First-principles data

* orthorhombic Y₅As₄S (Immm, No. 71): isotropic Eliashberg theory in r2SCAN isotropic Migdal–Eliashberg critical temperature 0.0 K
* tetragonal In₄PdRh₂ (I4/mmm, No. 139): DFT (r2SCAN) DOS at the Fermi level 0.40 per eV per atom
* orthorhombic Bi₂RhSr (Cmcm, No. 63): r2SCAN+rVV10 mean net atomic charge of Sr from Bader analysis 1.42 e, mean net atomic charge of Rh from Bader analysis -0.81 e, mean net atomic charge of Bi from Bader analysis -0.30 e
* monoclinic nickel metavanadate (NiV₂O₆) (C2/c, No. 15), at T = 600 K: r2SCAN+U phonon frequency below which 50% of the heat is carried for a grain size of 100 nm 103 cm⁻¹, phonon frequency below which 90% of the heat is carried for a grain size of 100 nm 761 cm⁻¹
* tetragonal niobium tetrafluoride (NbF₄) (I4/mmm, No. 139), (001)-oriented surface, F termination above NbF₂: r2SCAN+rVV10 cleavage energy 29.3 meV/Å², azimuthally averaged tensile surface stress -0.3 N/m
* cadmium chromium selenide spinel: DFT (r2SCAN) shear modulus G 28.1 GPa, tensile modulus 74.6 GPa, Poisson's ratio σ 0.33, ρ 5.60 g/cm3, bulk modulus 73.1 GPa, elastic anisotropy (universal index) 0.65 [measured: density 5.68 g/cm³ (spinel), bulk modulus 81 GPa (powder, 300 K, synchrotron XRD in helium)]
* CuSbS3 (R-3): hybrid DFT (HSE06) electronic dielectric constant 8.95, RI 2.99, birefringence magnitude 0.818, reflectance in the transparent region below the gap 0.249, α_e 17.9 Å³ per formula unit
* orthorhombic rhodium sesquisulfide (Rh₂S₃) (Pbcn, No. 60): vdW-DF2 average volume per atom 18 Å³/atom [measured: volume 15.54 Å³/atom (diffraction)]
* orthorhombic BiBaO₂Cl (Cmcm, No. 63): r2SCAN+SOC spin-splitting energy ΔE (VB) 0.00 meV, valence-band linear Rashba/Dresselhaus spin-splitting coefficient 0.00 eV Å, conduction-band spin splitting 0.00 meV, SOC-induced spin-splitting parameter α (conduction band) 0.00 eV Å
* tetragonal MnCuRbSe₂ (I4̄m2, No. 119): hybrid DFT (HSE06) calculated band gap E_g 2.5 eV
* tetragonal WAl₂O₆ (P4₂/mnm, No. 136), (110)-oriented surface, O (out of 3 O) termination above 2 O (out of 3 O) and Al₄W₂O₆, from the bulk band edges: hybrid DFT (HSE06) E_vac − E_CBM 5.7 eV
* Sr2Pd5Ag12 (R-3m): DFT (r2SCAN) Fermi-level DOS projected onto Sr 4d orbitals (per eV per Sr atom) 0.39, Fermi-level DOS projected onto Pd 4d orbitals (per eV per Pd atom) 0.33, Fermi-level DOS projected onto Ag 4d orbitals (per eV per Ag atom) 0.042
* monoclinic Sr₅P₈ (C2/m, No. 12), point defect N_P, 4i site at (0.29, 0, 0.74), under the growth conditions most favorable for the defect: r2SCAN+rVV10 with HSE06 band edges formation energy for E_F in the middle of the band gap 1.23 eV
* Zr2Cu2Si2AsP (P4mm), (001) surface, ending in 2 Cu over P and, on the other side, ending in As over Zr: DFT (r2SCAN) average surface energy of the two slab faces 1.44 J/m², average tensile surface stress (τ_11 + τ_22)/2 1.5 N/m
* rhombohedral CrKSeS (R3m, No. 160): hybrid DFT (HSE06) calculated band gap E_g 2.0 eV
* tetragonal Zn₄Sc₃Ca (P4/mmm, No. 123): DFT (r2SCAN) electric field gradient V_zz at Ca -0.32 ×10²¹ V/m², electric field gradient asymmetry η at the calcium nucleus 0.00, Ca NQCC (absolute value) 0.319 MHz, position of the highest-frequency peak in the calcium NQR spectrum 0.068 MHz, electric field gradient V_zz at Zn 1.09 ×10²¹ V/m², electric field gradient asymmetry η at the zinc nucleus 0.75
* hexagonal ScYSi₄CN₆ (P6₃mc, No. 186): hybrid DFT (HSE06) calculated minimum direct energy gap 3.39 eV, calculated E_gap with SO coupling 3.38 eV
* cubic PtFe₂ (Fd3̄m, No. 227): DFT (r2SCAN) E_form -0.2 eV per atom
* Ba3Sb2O6 (P-1), (001) surface, ending in Ba over Sb, from the bulk band edges: DFT (r2SCAN) E_vac − E_CBM 0.7 eV
* monoclinic FeSrTeO₆ (C2, No. 5), at T = 600 K: r2SCAN+U lattice thermal conductivity along the a axis 3.8 W/mK, phonon thermal conductivity along b 3.7 W/mK, lattice thermal conductivity along the c axis 2.1 W/mK
* monoclinic Cu₂SeF (C2/m, No. 12): DFT (r2SCAN) lightness (L*) 55, CIE 1976 a* coordinate 12, color parameter b* 21, C* value in CIELAB color space 24
* scheelite-type NaTcO4 (I41/a), holes: r2SCAN+SOC Seebeck coefficient at 900 K and a carrier concentration of 1e+18 cm⁻³ 888 μV/K, Seebeck coefficient at 900 K and a carrier concentration of 1e+19 cm⁻³ 690 μV/K, Seebeck coefficient at 900 K and a carrier concentration of 1e+20 cm⁻³ 492 μV/K, Seebeck coefficient at 900 K and a carrier concentration of 1e+21 cm⁻³ 295 μV/K
* ReMoB2 (Amm2): DFT-PBEsol lowest q = 0 optical phonon frequency ν_opt (minus sign if imaginary) 153.9 cm⁻¹
* TiTaB4 (P6/mmm), (10-13) surface: DFT (r2SCAN) E_surf 2.9 J/m²
* triclinic AuY₃O₆ (P1̄, No. 2): r2SCAN+SOC spin-splitting energy ΔE (VB) 0.00 meV, valence-band linear Rashba/Dresselhaus spin-splitting coefficient 0.00 eV Å, conduction-band spin splitting 0.00 meV, SOC-induced spin-splitting parameter α (conduction band) 0.00 eV Å
* alpha-ThSi2-type LaSi2 (I41/amd): r2SCAN, for the best-conducting or the mean polarisation (remark: above a zero of ε1 at 2.67 eV that is too damped to count) first plasmon energy E_p (best-conducting or mean polarisation) 14.53 eV
* tetragonal Ga₂IrNiLa (P4/nmm, No. 129): DFT (r2SCAN) calculated band gap E_g 0.0 eV
* monoclinic stannous oxalate (SnC₂O₄) (C2/c, No. 15): r2SCAN+rVV10 average on-site force constant of Sn 134 N/m, average on-site force constant of C 874 N/m, average on-site force constant of O 422 N/m
* amorphous Al₂Mg₂O₅–Si interface: r2SCAN with hybrid band edges (remark: a learned potential made the glass; this method failed its lab check) conduction band offset (barrier for electrons) 1.534 eV, valence band offset (barrier for holes) 3.94 eV
* InP (111)B [F4̄3m]/Sb₂Te₃ (0001) [R3̄m] heterostructure: r2SCAN+rVV10 with HSE06 band edges valence-band edge of InP above that of Sb₂Te₃ -0.126 eV, conduction-band edge of InP above that of Sb₂Te₃ 1.04 eV
* orthorhombic Ru₅Ni (Amm2, No. 38): DFT (r2SCAN) (remark: metallic, and in good metals electrons carry most of the heat) Pugh's ductility index (B/G) 1.93, longitudinal acoustic velocity 6.71 km/s, S-wave velocity V_S 3.71 km/s, average sound speed v_avg 4.14 km/s, θ_D 523 K, κ_L,min 1.4 W/mK
* rhombohedral Th₄P₃S (R3̄m, No. 166): DFT (r2SCAN) R(450 nm) 20 %, R(550 nm) 20 %, R(633 nm) 45 %, R(650 nm) 50 %